First-principles data

Formula & Space group & Case & Functional & Remark & Result & experiment \\
\hline
WCu3 & Pm-3m & on the lattice of WRu3 & N12 & doubtful & min. optical phonon freq. at Γ (imag. as negative) 51.27 1/cm & - \\
BrInTe & No. 12 & - & rMS-RPBEl & - & CBM effective mass 0.47 m_0 & - \\
MgO3Pt & No. 161 & - & r²SCAN & - & number of electrons in occupied 5d states per Pt atom 7.7; normalized first moment of the occupied Pt 5d projected density of states about the VBM -3.63 eV; number of electrons in occupied 2p states per O atom 5.1; normalized first moment of the occupied O 2p projected density of states about the VBM -3.55 eV & - \\
Au2InLaSn & No. 129 & - & r²SCAN & - & ⟨V_Bader⟩(La) 24.3 Å^3; ⟨V_Bader⟩(Au) 26.5 Å^3; ⟨V_Bader⟩(In) 21.5 Å^3; ⟨V_Bader⟩(Sn) 21.9 Å^3 & - \\
MgO10P2Ti2 & No. 14 & - & r²SCAN & - & E_hull 0.0 meV per atom; cohesive energy per atom 6.01 eV per atom; density 3.27 g/cm3 & - \\
rutile tin dioxide & - & Ag incorporated on the Sn sublattice (Ag_{Sn}) & HSE & - & zero-phonon line for electron capture in charge state 0 1.44 eV; Franck-Condon shift dFC for capture of an electron by a center of charge 0 0.87 eV; average phonon energy for electron capture in charge state 0 75 meV; lower-bound estimate of the Huang–Rhys parameter S for electron trapping in charge state 0 11.6; classical barrier for electron capture by multiphonon emission at a center of charge 0 0.10 eV & - \\
Be6Mn8O24SSeSi6 & No. 195 & - & GGA-PBEsol & not the ground state & isotropic aggregate VP 7.288 km/s; polycrystalline shear wave velocity 3.564 km/s; Debye temperature from elastic constants 516.0 K & - \\
HfZrTaS6 & Cm & - & rVV10 & - & incompressibility 42 GPa & - \\
Al3CaIr & No. 107 & - & LDA & - & average volume per atom 18.8 Å^3/atom & - \\
Cr3Cu2NbS8 & No. 17 & - & r²SCAN & - & ΔHf -0.95 eV per atom & - \\
dihafnium silicide & No. 62 & - & r²SCAN & - & ΔHf -0.62 eV per atom & Hf2Si (I4/mcm): formation enthalpy -188.3 kJ/mol \\
AuHo & No. 63 & - & r²SCAN & - & Bader partial charge averaged over Ho sites 1.64 e; Bader partial charge averaged over Au sites -1.64 e & - \\
N2Sc3Sn & No. 194 & - & r²SCAN & - & lattice parameter along the a axis 3.257 Å; unit-cell edge length c 19.58 Å & - \\
Cl8K2Pu3 & No. 12 & - & r2SCAN+rVV10 & - & calculated minimum direct band gap 0.22 eV; calculated fundamental gap including spin–orbit effects 0.00 eV & - \\
Ge2Hf3Ni3Si & No. 189 & on the lattice of Hf3Ti3Ge2Si & r²SCAN & - & mean density of states in a window of roughly ±0.2 eV centred on EF 0.360 states/eV per atom & - \\
AlBiCl6 & No. 14 & - & r2SCAN+rVV10 & - & effective mass of electrons in the layer plane 3.8 m_0; electron effective mass mn* (density of states) 5.2 m_0; effective density of states for electrons at T = 300 K 3e+20 cm^-3; energy separation to the next conduction band 0.00 eV; effective hole mass 22 m_0; hole mass mh along the layers 21 m_0 & - \\
Li3Nb4O12 & No. 1 & - & r²SCAN & - & relative change in magnetic moment per unit volumetric strain, (dM/M)/(dV/V) 0.17; bulk modulus 95.3 GPa & - \\
HfNb2Ti & No. 216 & - & r²SCAN & - & magnitude of the Hf spin magnetic moment with spin-orbit coupling 0.21 μ_B; magnitude of the Ti spin magnetic moment with spin-orbit coupling 1.11 μ_B; total spin moment (SOC included) 1.45 μB per formula unit & - \\
IIn16MnSb31Sn8Zn7 & No. 1 & - & r2SCAN+rVV10 & - & ΔHf -0.12 eV per atom & - \\
magnesium orthoborate & No. 58 & C incorporated on the O sublattice (C_{O}), site 4g at 0.25 0.68 0, in the growth that favours it most & r2SCAN with HSE06 band edges & further charges may be stable & formation energy for EF in the middle of the band gap 3.96 eV & - \\
As2EuIn2 & No. 194 & - & r2SCAN+rVV10 & - & ΔHf -0.80 eV per atom & - \\
Fe11Ti(PO4)8 & P-1 & - & r2SCAN+U & - & modulus of rigidity 43 GPa; tensile modulus 112 GPa & - \\
F8Ga2KRb & No. 82 & - & r²SCAN & - & energy spacing of the two uppermost valence bands 0.00 eV & - \\
AlGa2Sc2 & No. 127 & - & r²SCAN & - & Drude plasma frequency 3.83 eV; Fermi velocity vF (rms) 4.60 ×10⁵ m/s; λ × ρ0 16.3 ×10⁻¹⁶ Ω m²; ħω_p,min 3.60 eV; maximum plasma frequency 3.94 eV; product of resistivity and electron mean free path along the most favourable axis 15.8 ×10⁻¹⁶ Ω m² & - \\
1T-palladium diselenide & - & - & optPBE-vdW & - & mean density of states in a window of roughly ±0.2 eV centred on EF 0.431 states/eV per atom; average band velocity magnitude at EF 5.080 10⁵ m/s & - \\
S6Sn2Te & No. 162 & - & r2SCAN+rVV10 & - & me* in the ab plane 0.58 m_0; me* along c 0.93 m_0 & - \\
Ba2O4Pd & No. 139 & - & r²SCAN & - & calculated band gap 0.00 eV & - \\
CaCs2F6Sr & No. 123 & - & r²SCAN & - & ⟨V_Bader⟩(Cs) 34.9 Å^3; ⟨V_Bader⟩(Sr) 16.0 Å^3; ⟨V_Bader⟩(Ca) 11.8 Å^3; ⟨V_Bader⟩(F) 17.2 Å^3 & - \\
Cd6S5Te & No. 146 & +1% uniaxial strain along [1-100] & evGW0@r2SCAN & - & calculated band gap 1.99 eV & - \\
Ba2O3Pd & No. 71 & - & r2SCAN+rVV10 & - & average volume per atom 17.3 Å^3/atom & volume 17.39 Å³/atom (diffraction) \\
AsCaCo2P & No. 107 & - & r²SCAN & - & ΔHf -0.73 eV per atom & - \\
zinc-blende ZnSe & F-43m & started as R3m & PET-MAD-S 1.6 (machine-learned potential) & - & average volume per atom 22.7 Å^3/atom & volume 22.55 Å³/atom (diffraction) \\